Computed values

With BLYP, we obtain for LiHfNO (Pmmn) (remark: doubtful) a harmonic mean of the directional hole effective masses of 0.435 m₀.
With HSE06+D3(BJ), we obtain for Bi2Te3-type In2Te3 (R-3m) (+2.25% uniaxial strain along [11-20], other dimensions held) a theoretical band gap Eg of 0.00 eV. Experiment gives unstrained In2Te3 (α, F-43m) a band gap of 1.2 eV (0 K).
With r²SCAN, we obtain for Nb9AsO25 (P4/n) (+3% [110] uniaxial strain, lateral dimensions fixed) a harmonic mean of the directional hole effective masses of 3.474 m₀, a strain energy of 10.61 meV per atom and a uniaxial normal stress (compression negative) of 7.880 GPa.
Calculations on the (001) surface of RbTiSe2 (C2/c) (8.3 Å film) with HSE03 yield a surface IP of 4.78 eV.
With HSE06 + SOC, we obtain for n-type conduction in PtCaF6 (R-3) (remark: The electrons are so heavy that they may hop rather than move in bands, which the calculation assumes) a thermopower at 300 K for a doping level of 1e+18 cm⁻³ of -803 uV/K, a thermopower at 300 K for a doping level of 1e+19 cm⁻³ of -604 uV/K, a thermopower at 300 K for a doping level of 1e+20 cm⁻³ of -407 uV/K and a thermopower at 300 K for a doping level of 1e+21 cm⁻³ of -214 uV/K.
Calculations on hexagonal Ti(0001) on top of trigonal SrGeTeO6(0001) with r2SCAN+rVV10 (remark: this method failed a lab check: work of separation) yield an ideal work of separation of 6.66 J m-2.
Calculations on the AlIn2N3 (100) surface (Cmc21) with r²SCAN yield a surface IP of 5.29 eV.
Calculations on Mg3Sr (R-3m) with r²SCAN yield a CIELAB lightness L* of 87, an a* (CIELAB colour) of 2, a CIE 1976 b* coordinate of -1 and a CIELAB chroma C* of 3.
Calculations on PaLiCS (R-3m) with HSE06 yield a theoretical band gap Eg of 1.11 eV.
With r2SCAN+rVV10, we obtain for P2Te (C2/m) a position of the reflectivity dip of 530 nm and a reflectivity at the dip of 36 %.
With PBEsol, we obtain for tetragonal CsAuBr3 perovskite (I4/mmm) (-1.6% biaxial strain in the (001) plane) an average volume per atom of 32.0 Å³/atom.
With r2SCAN+U, we obtain for AlNiLa2O6 (C2/m) an E_hull of 41 meV per atom and a calculated density of 6.80 g cm⁻³.
Calculations on HgTl2F4 (Cmmm) with r2SCAN shifted to the HSE06 gap yield a long-wavelength refractive index of 1.78, a high-frequency relative permittivity of 3.17, a refractive index at a wavelength of 589 nm of 1.84, a long-wavelength refractive-index anisotropy of 0.068, a Δn at 589 nm of 0.082 and an Abbe coefficient of 19.
Calculations on Al on Ge's site next to interstitial H in diamond-cubic Ge (Fd-3m) with HSE06 yield a pair binding energy for p-type limit, EF = Ev (energy released on pairing) of 0.68 eV, a pair binding energy for EF = Ev + Eg/2 (energy released on pairing) of 0.68 eV, a pair binding energy for n-type limit, EF = Ec (energy released on pairing) of 0.08 eV and a pair binding energy for neutral pair from neutral constituents (energy released on pairing) of 1.35 eV.
Calculations on Co(NO3)2·2H2O (P21/c) with r2SCAN+U+rVV10 (remark: without LO-TO splitting) yield a top zone-centre optical mode of 3662 cm^-1.
Calculations on RhAuS2 (R-3m) with r²SCAN yield a lowest zone-centre optic mode frequency (negative when imaginary) of 84.46 cm^-1.
Calculations on WNaO3 (Pm-3m) with r²SCAN yield an average volume per atom of 11.7 Å³/atom. In experiments on it, the volume is 11.41 Å³/atom (diffraction).
Calculations on the Cd5MgTe6 (010) surface (Cm) (d_slab = 6.9 Å) with r2SCAN+D3(BJ)-ATM yield a surface IP of 5.63 eV.
With r²SCAN, we obtain for CrMo3B4 (Amm2) a reflectivity at 450 nm of 48 %, a reflectivity at 550 nm of 57 %, a reflectivity at 633 nm of 59 % and a reflectivity at 650 nm of 59 %.
With r2SCAN+rVV10, we obtain for As3SeI7 (Cm) a closest As–Se contact distance of 2.58 Å and a closest As–I contact distance of 2.66 Å.
Calculations on Ga4Ge2As4H5BrCl4 (P3m1) with r2SCAN+rVV10 yield a magnetic moment of 0.00 μB per atom.
With r2SCAN+U, we obtain for V4La11O26 (P-1) a ΔEf of -3.46 eV/atom.
With phonons alone in r2SCAN, at 300 K, we obtain for InPd2Ba (Pmmn) an electron λ_mfp (300 K, r2SCAN, any SOC correction applied) of 14.7 nm and an electron-phonon resistivity ρe-ph at T = 300 K of 13.85 μΩ·cm.
With r²SCAN, we obtain for Al2Ni2Si (P-3m1) an average volume per atom of 12.9 Å³/atom.
With r2SCAN+rVV10 with dielectric-dependent hybrid r2SCAN band edges, we obtain for the cubic InP(110)/cubic CdS(110) heterojunction a hole barrier from InP into CdS of 1.12 eV. When the interface of InP with CdS is measured, the valence band offset is 0.77 eV (in size, (100) face, crystalline CdS on InP(100), photoemission).
With r2SCAN+rVV10, we obtain for tetragonal ZnSnAs2(100) on top of cubic CdS(100), fit 2 a d_min across the interface of 2.36 Å.
Calculations on tetragonal Zr3GeO8(001) on top of cubic TiC(100) with r2SCAN+rVV10 (remark: an idealized interface; this method failed its lab check) yield an inverse interfacial capacitance density including ionic relaxation of 0.1 m²/F and an interface contribution to EOT (relaxed ions) of 0.0 Å.
With r²SCAN, we obtain for Ru2FeScB2 (P-6m2) a largest atom-resolved magnetic moment of 3.18 μ_B, a spontaneous magnetization of 0.00 T, a Fermi-level spin polarization magnitude of 0.00 % and a FM stabilisation energy against the most favourable competing order of -99 meV per magnetic atom.
Calculations on SnZnAsP (Cc) with HSE06 + SOC yield an intrinsic thermopower at 600 K of -614 uV/K and an intrinsic thermopower at 900 K of -383 uV/K.
With r²SCAN, we obtain for Ba(IO3)2 (C2/c) (remark: without LO-TO splitting) a top zone-centre optical mode of 805 cm^-1.
Calculations on TlBa2RbI6 (R3) with HSE06+BSE yield an EB of the lowest-lying direct exciton of 0.926 eV, a photon energy of the first optically allowed exciton resonance of 3.905 eV and a real part of the complex refractive index at 589 nm with excitonic effects of 2.132.
With LDA, we obtain for GaSb an average volume per atom of 28.2 Å³/atom.